When monoclinic intermetallic Ca6CuAu3 (No. 11) is calculated with DFT (r2SCAN), the volume is 28.6 Å³ per atom.
We ran r2SCAN+rVV10 on cubic intermetallic Li2HgBi (No. 225) and found that its volume is 20.1 Å³ per atom.
Measurements on Pd6P (P21/c) find a volume of 14.72 Å³/atom (diffraction). When monoclinic palladium phosphide Pd6P (No. 14) is calculated with DFT (r2SCAN), the volume is 15.0 Å³ per atom.
We ran DFT (r2SCAN) on RhPd2Cu9 (P4/mmm) and found that its volume is 12.3 Å³ per atom.
We ran DFT (PBEsol) on tetragonal yttrium copper arsenide YCu4As2 (No. 136) and found that its volume is 15.0 Å³ per atom.
Experimentally, Sr2ZnGe2OS6 (P-421m) has a volume of 22.92 Å³/atom (293 K, diffraction). We ran DFT (r2SCAN) on melilite-type Sr2ZnGe2OS6 and found that its volume is 23.1 Å³ per atom.
Experiment gives VSi2 (P6222) a volume of 12.82 Å³/atom (diffraction). We ran DFT (PBEsol) on C40 VSi2 and found that its volume is 12.4 Å³ per atom.
We ran PET-MAD-S 1.6 (machine-learned potential) on La4GeAsTe2 (P2/m) (-1% biaxial strain in the (010) plane) and found that its volume is 32.0 Å³ per atom.